* Hg2In3 [#220]: r²SCAN, for the best-conducting or the mean polarisation lowest plasmon excitation energy (polarization-averaged or polarized along the best-conducting direction) 9.94 eV
* Sc4BS3 [#65], (010) slab, terminated by Sc2BS over Sc: DFT (r2SCAN) work function 3.61 eV
* CsIr4Al2As2 [P4/mmm]: DFT (r2SCAN) ΔHf -0.66 eV per atom
* CaPd5Ge2 [#71], (110) slab: DFT (r2SCAN) work function 3.96 eV
* AgFe2GaTe4 [#121]: r²SCAN+rVV10 Ag RMS displacement per axis at 298 K 0.159 Å, Fe RMS displacement per axis at 298 K 0.129 Å, Ga RMS displacement per axis at 298 K 0.125 Å, Te RMS displacement per axis at 298 K 0.123 Å
* SrCuVSe3 [#11]: DFT (r2SCAN) logarithmic volume derivative of the magnetic moment 0.62, modulus of hydrostatic compression 53.6 GPa
* Fr2KLuCl6 [#225]: r²SCAN+rVV10 mean Bader basin volume V_Bader of Fr 45.4 Å^3, mean Bader basin volume V_Bader of K 18.9 Å^3, mean Bader basin volume V_Bader of Lu 12.9 Å^3, mean Bader basin volume V_Bader of Cl 35.0 Å^3
* CaNiAsN [#129], barium-for-calcium substitution (Ba_Ca), 1 in every 8 substituted: v2-sregTM near-Fermi-level density of states (DOS, window half-width ≈ 0.4 eV) 0.391 states/eV per atom
* C2H8Cl3MnN [#14]: r²SCAN+rVV10 shifted to the HSE06 gap long-wavelength limit of the optical refractive index n∞ 1.64, optical dielectric constant 2.69, optical constant n at 589 nm 1.66, zero-frequency electronic birefringence Δn(0) 0.036, birefringence Δn at 589 nm 0.039, Abbe value 55
* SrLa2O4 [#227], missing oxygen atom (V_O): r²SCAN with HSE06 band edges (remark: further charges may be stable) PL FWHM (300 K, hole capture, initial charge +1) 0.52 eV
* LaRhGeSi2 [#107]: DFT (r2SCAN) reflectance at 450 nm 51 %, reflectance at 550 nm 51 %, reflectance at 633 nm 56 %, reflectance at 650 nm 56 %
* CuAuBiSn2 [P3m1]: DFT-PBEsol ΔHf -0.01 eV per atom
* MgSb2F12 [#2], hole transport: HSE06 + SOC (remark: The holes are so heavy that they may hop rather than move in bands, which the calculation assumes) Seebeck coefficient (1e+18 cm⁻³ doping, 300 K) 764 μV/K, Seebeck coefficient (1e+19 cm⁻³ doping, 300 K) 566 μV/K, Seebeck coefficient (1e+20 cm⁻³ doping, 300 K) 368 μV/K, Seebeck coefficient (1e+21 cm⁻³ doping, 300 K) 183 μV/K
* MAX-phase V2GeC: vdW-DF3-opt2 length of lattice vector a 2.993 Å, cell parameter along the c axis 12.089 Å; vs expt.: a = 2.999, c = 12.242 Å (293 K, powder XRD)
* Cs2Li3I5 [C2/m]: PET-MAD-S 1.6 (machine-learned potential) lowest q = 0 optical phonon frequency ν_opt (minus sign if imaginary) 27.65 cm-1
* Mg2Pd3As2 [#12], (100) slab, 9.5 Å thin film: DFT (r2SCAN) (remark: doubtful) near-Fermi-level density of states (DOS, window half-width ≈ 0.2 eV) 0.485 states/eV per atom
* MgCd2Te3 [#9]: r²SCAN+rVV10 energy above the ground-state hull 2 meV atom⁻¹, cohesive energy (E_coh) 2.68 eV per atom, crystal density 5.12 g/cm³, formation energy with SOC -0.677 eV per atom
* AgBSe2 [#15]: r²SCAN+rVV10 in-plane electron effective mass 0.54 m_e, conduction-band density-of-states effective mass 1.6 m_e, 300 K effective density of conduction-band states NC 5.1e+19 per cm³, gap to the next-higher conduction band 0.12 eV, hole effective mass mh* 0.62 m_e, in-plane hole mass 0.47 m_e
* CsYHgSe3 [#63]: r²SCAN+rVV10 energy above the ground-state hull 0.0 meV atom⁻¹, cohesive energy (E_coh) 3.79 eV per atom, crystal density 5.91 g/cm³, formation energy with SOC -1.473 eV per atom; vs expt.: density = 5.954 g/cm³ (orthorhombic, single crystal, 153 K, calculated from X-ray cell)
* Rb2LiNpS4 [P2/m]: r²SCAN+rVV10 CBM effective mass 9.90 m_e
* Mg5ZnO6 [#12], missing magnesium atom (V_Mg), 4g (0, 0.33, 0): hybrid DFT (HSE06) (-/2-) defect level above the top of the valence band 0.91 eV, (-/2-) defect level below the bottom of the conduction band 4.59 eV
* YB [#63]: r²SCAN+rVV10 Y RMS displacement per axis at 298 K 0.079 Å, B RMS displacement per axis at 298 K 0.081 Å
* La3Cu9Al2 [#71]: DFT (r2SCAN) bulk modulus B 79 GPa
* β-Si3N4 [P63/m], +1.5% biaxial strain in the (0001) plane: DFT (r2SCAN) lowest q = 0 optical phonon frequency ν_opt (minus sign if imaginary) 193.5 cm-1, directionally averaged lattice thermal conductivity κL at 300 K 203.2 W/m-K, basal-plane (⊥ c) lattice thermal conductivity at T = 300 K 145.2 W/m-K, κph ∥ c at 300 K 319.4 W/m-K, average lattice thermal conductivity of the isotopically pure crystal at 300 K 213.9 W/m-K; vs expt.: unstrained Si3N4 (P63/m): thermal conductivity = 30 W/(m K) (ceramic, hot-pressed with sintering aids), thermal conductivity = 69 W/(m K) (in the basal plane, 300 K); unstrained Si3N4 (β, P63/m): thermal conductivity = 180 W/(m K) (single crystal, along c, single grain within a sintered ceramic, thermoreflectance microscopy)
* Ni7PtSi8 [#2], (100) slab, nonmagnetic calculation: DFT (r2SCAN) surface formation energy 1.83 J/m^2
* Ag2HgSiSeS3 [#8]: hybrid DFT (HSE06) computed lowest direct bandgap 1.54 eV, crystal density 5.50 g/cm³, decomposition energy ΔEd (compound minus competing phases) 26 meV atom⁻¹
* Pu2C3 [#220], (100) slab, terminated by a half-occupied layer of C over Pu2C: DFT (r2SCAN) surface formation energy 1.47 J/m^2
* DyPS4 [#142], interstitial sulfur (S_i), at the chemical potential limit most favorable to the defect: r²SCAN with HSE06 band edges (remark: further charges may be stable) E_form at the VBM (q = +2) -0.39 eV, E_form at the VBM (q = +1) 0.51 eV, E_form at the VBM (q = 0) 1.34 eV, E_form at the VBM (q = -2) 6.30 eV
* La2Pd4SnSi3 [P-4m2]: DFT (r2SCAN) (remark: metallic, and in good metals electrons carry most of the heat) ratio of bulk modulus to shear modulus 2.81, longitudinal wave velocity 4.79 km/s, sound velocity vT (shear mode) 2.35 km/s, average sound velocity 2.64 km/s, Debye temperature (ΘD) 292 K, minimum lattice thermal conductivity κ_min 0.73 W/m-K
* Rb5Pu2O8(O2)2 [#2]: DFT (r2SCAN) μ_0M_s 0.028 T
* KCr(C2O4)2·2H2O [C2/m]: r²SCAN+U average Bader charge of K 0.91 e, average Bader charge of Cr 1.94 e, average Bader charge of H 0.66 e, average Bader charge of C 1.73 e, average Bader charge of O -1.24 e
* Y6Bi5Te [#12]: r²SCAN+rVV10 computed band gap 0.00 eV